tetragonal Bi3O4Br (P4/mmm, tetragonal)
functional: HSE06
V/N: 18.1 A^3/atom
experiment: Bi3O4Br (Pnna): volume 19.23 Å³/atom (diffraction)

orthorhombic La4PdAg3 (Pmm2, orthorhombic)
functional: r2SCAN
V/N: 28.0 A^3/atom

hexagonal Ta3Ti2CN4 (P-6m2, hexagonal)
functional: r²SCAN-L
V/N: 10.7 A^3/atom

triclinic C7H7NO3 (P-1, triclinic)
functional: r²SCAN+rVV10
V/N: 9.4 A^3/atom
experiment: volume 9.92 Å³/atom (150 K, diffraction)

rhombohedral Ca2IrSi (R3m, rhombohedral)
functional: r²SCAN+rVV10
V/N: 27.5 A^3/atom

rhombohedral Sc3N2 (R-3m, rhombohedral)
functional: N12
V/N: 13.8 A^3/atom

orthorhombic SrCaMgAsP (Cmc2_1, orthorhombic)
functional: r2SCAN
V/N: 25.6 A^3/atom

cubic Mg3Al2Si3O12 (Ia-3d, cubic)
functional: revPBE+D3
V/N: 9.4 A^3/atom
experiment: volume 9.40 Å³/atom (298 K, diffraction)

Ba3Mg2Bi4 (C2/m)
functional: r²SCAN+rVV10
V/N: 36.9 A^3/atom

rhombohedral InGa2B2P5 (R3m, rhombohedral)
functional: MACE-MPA-0 (machine-learned potential)
V/N: 18.0 A^3/atom

hexagonal Y4SiN3 (P6_3/mmc, hexagonal)
functional: r2SCAN
V/N: 16.8 A^3/atom

rhombohedral BaRh2Sn (R-3m, rhombohedral), -0.75% strain applied along the [0001] axis
functional: PBEsol
V/N: 24.4 A^3/atom

AmI2 (P21/c)
functional: PBEsol
V/N: 37.0 A^3/atom
experiment: volume 41.68 Å³/atom (diffraction)

orthorhombic ReCoB (Pnma, orthorhombic)
functional: r2SCAN
V/N: 9.8 A^3/atom
experiment: volume 9.94 Å³/atom (diffraction)

cubic MgAu2Al (Fm-3m, cubic)
functional: r2SCAN
V/N: 16.7 A^3/atom

Pb4SnSe2Te3 (R3m), -1.5% biaxial strain in the (0001) plane
functional: PBEsol
V/N: 30.4 A^3/atom